Computed values

According to r²SCAN+rVV10, C₁₃H₁₁N₃O₂ [P-1, triclinic] has a volume per atom of 9.3 Å³/atom.

According to MS2, Ca₂Ir₃Si [R-3m, rhombohedral] has a volume per atom of 17.1 Å³/atom.

At the DFT (PBEsol) level, MnS [P6₃/mmc, hexagonal] shows a volume per atom of 13.4 Å³/atom. As measured, MnS (F-43m) has a volume of 21.95 Å³/atom (diffraction).

At the r2SCAN meta-GGA level, FeCo3Ni8 [P-31m] shows a volume per atom of 10.7 Å³/atom.

At the r2SCAN meta-GGA level, CsTe2O6 [Fd-3m] shows a volume per atom of 15.8 Å³/atom. Experiment gives it a volume of 15.27 Å³/atom (233 K, diffraction).

According to HSE06 hybrid DFT, NbNiPt [C2/c, monoclinic] (biaxially strained by +4.5% in the (001) plane) has a volume per atom of 15.1 Å³/atom.

At the r2SCAN meta-GGA level, Ga₂B₂As₃Sb [Cm, monoclinic] shows a volume per atom of 19.1 Å³/atom.

At the r2SCAN meta-GGA level, CaOBr2 [Cm] shows a volume per atom of 23.9 Å³/atom.

According to r²SCAN+D3(BJ), LuSe₃ [Cmcm, orthorhombic] has a volume per atom of 22.2 Å³/atom.

At the MACE-MPA-0 (machine-learned potential) level, ordered PbS₀.₆Se₀.₄ [Immm, orthorhombic] shows a volume per atom of 28.5 Å³/atom.

At the r2SCAN meta-GGA level, rock salt TaN shows a volume per atom of 10.6 Å³/atom. When TaN (P6/mmm) is measured, the volume is 11.31 Å³/atom (diffraction).

According to r2SCAN meta-GGA, Zr3RhIr2Al3 [P-62m] has a volume per atom of 17.2 Å³/atom.

According to r2SCAN meta-GGA, Fe₃Pd₁₂Al [P4/mmm, tetragonal] has a volume per atom of 14.4 Å³/atom.

At the DFT (PBEsol) level, Pd₂Si [Fm-3m, cubic] shows a volume per atom of 15.1 Å³/atom. Experimentally, Pd2Si (P-62m) has a volume of 13.94 Å³/atom (diffraction).

At the r²SCAN+rVV10 level, SnPTe₃ [Pc, monoclinic] shows a volume per atom of 31.4 Å³/atom.

At the HSE12s level, Ti₈Hg [I4/mmm, tetragonal] shows a volume per atom of 17.5 Å³/atom.

At the r²SCAN+rVV10 level, CsYBeSe₃ [Cmcm, orthorhombic] shows a volume per atom of 28.6 Å³/atom.

According to PET-OMat-S (machine-learned potential), Nb₃Pt₃Ge₂Si [P-62m, hexagonal] has a volume per atom of 16.1 Å³/atom.

At the PET-OMAD-S (machine-learned potential) level, ScInN2 [Pmmn] shows a volume per atom of 11.8 Å³/atom.

At the PET-MAD-S 1.6 (machine-learned potential) level, Ag4Tl4S6TeSe [P1] shows a volume per atom of 27.0 Å³/atom.

At the r²SCAN+rVV10 level, Sc₃Te₃Se [I4₁32, cubic] shows a volume per atom of 26.3 Å³/atom.

At the r²SCAN+D4 level, As2O3 [P21] shows a volume per atom of 16.1 Å³/atom. In the lab, As2O3 (P21/c) shows a volume of 15.30 Å³/atom (diffraction).

At the r²SCAN+rVV10 level, Ba3PtAs [P21/c] shows a volume per atom of 35.4 Å³/atom.

At the r²SCAN+U level, Cu₅(SeO₃)₄Cl₂ [P2₁/c, monoclinic] shows a volume per atom of 15.0 Å³/atom. Measurements on Cu5(SeO3)4Cl2 (P21/c) find a volume of 14.88 Å³/atom (293 K, diffraction).